Compound & Symmetry & System & measured & Theory & Result \\
\hline
CaScF5 & Immm & - & - & r2SCAN meta-GGA & B$_{0}$ 76 GPa \\
monoclinic O$_{5}$Sn$_{2}$W & P2$_{1}$/c, no. 14 & p-type transport & - & r2SCAN with spin–orbit coupling & maximum power factor per unit relaxation time (PF/τ) at 300 K 9.3 ×10¹⁰ W/(m K² s); maximum power factor per unit relaxation time (PF/τ) at 600 K 14 ×10¹⁰ W/(m K² s); maximum power factor per unit relaxation time (PF/τ) at 900 K 15 ×10¹⁰ W/(m K² s) \\
fergusonite lanthanum niobate & - & - & - & r2SCAN meta-GGA & root-mean-square displacement of La along one axis at 298 K 0.076 Å; root-mean-square displacement of Nb along one axis at 298 K 0.077 Å; root-mean-square displacement of O along one axis at 298 K 0.099 Å \\
rhombohedral KO$_{6}$PtSr$_{3}$ & R-3c, no. 167 & - & - & r2SCAN meta-GGA & electronic density of states N(E$_{F}$) with SO coupling 0.35 per eV per atom \\
BaZn2Bi2 & Fmmm & - & - & r2SCAN+SOC & N(E) within ~0.4 eV of E$_{F}$ 0.243 states/eV per atom \\
trigonal Cd$_{2}$Se$_{3}$Zn & P3m1, no. 156 & uniaxially strained by -2% along [0001] & - & r2SCAN meta-GGA & volume 27 Å^3/atom \\
Sc4ZrRu5 & P4/mmm & (110) surface, 6.8 Å film & - & r2SCAN+SOC & N(E) within ~0.2 eV of E$_{F}$ 1.048 states/eV per atom \\
GaSb$_{0.3125}$P$_{0.6875}$/AlP$_{0.0625}$As$_{0.9375}$ heterojunction, (110) orientation, at the in-plane lattice constant of GaAs & - & - & - & HSE06 with spin–orbit coupling & CBM of AlP0.0625As0.9375 relative to GaSb0.3125P0.6875 -0.276 eV; VBM of GaSb0.3125P0.6875 relative to AlP0.0625As0.9375 0.785 eV; theoretical E$_{g}$(GaSb0.3125P0.6875) 1.477 eV; theoretical E$_{g}$(AlP0.0625As0.9375) 1.986 eV \\
rhombohedral N$_{7}$Nb$_{2}$Ti$_{3}$V$_{2}$ & R3m, no. 160 & under 10 GPa & - & r2SCAN meta-GGA & volume 9 Å^3/atom \\
ScFeGe & P4/nmm & - & ScFeGe (P-62m): ordered moment 0.53 μB (for Fe, at 4 K, by neutron diffraction, on a single crystal) & HSE12 & N(E) within ~0.4 eV of E$_{F}$ 0.278 states/eV per atom; spin polarization P close to the Fermi level -51.18 %; largest single-site spin moment (m$_{max}$) 3.095 Bohr magnetons \\
triclinic Cu$_{2}$O$_{4}$W & P-1, no. 2 & substitutional Fe on the Cu site, 2i position, fractional coordinates 0.22, 0.7, 0.4 & - & r2SCAN with HSE06 band edges & ZPL (h⁺ capture at q = 0) 1.55 eV; d$_{FC}$ (hole capture, initial charge state 0) 0.25 eV; average phonon energy for hole capture in charge state 0 70 meV; S (Huang–Rhys, lower bound) for h⁺ capture at q = 0 3.5; crossing-point barrier for nonradiative multiphonon hole capture by the center in charge state 0 1.75 eV; luminescence peak if a centre of charge 0 captures a hole radiatively 1.31 eV \\
FrEuCl3 & P4/mbm & - & - & r2SCAN+rVV10 & E$_{hull}$ 0.0 meV atom⁻¹; crystal density 4.61 g cm⁻³; DFT+SOC formation energy -2.610 eV per atom \\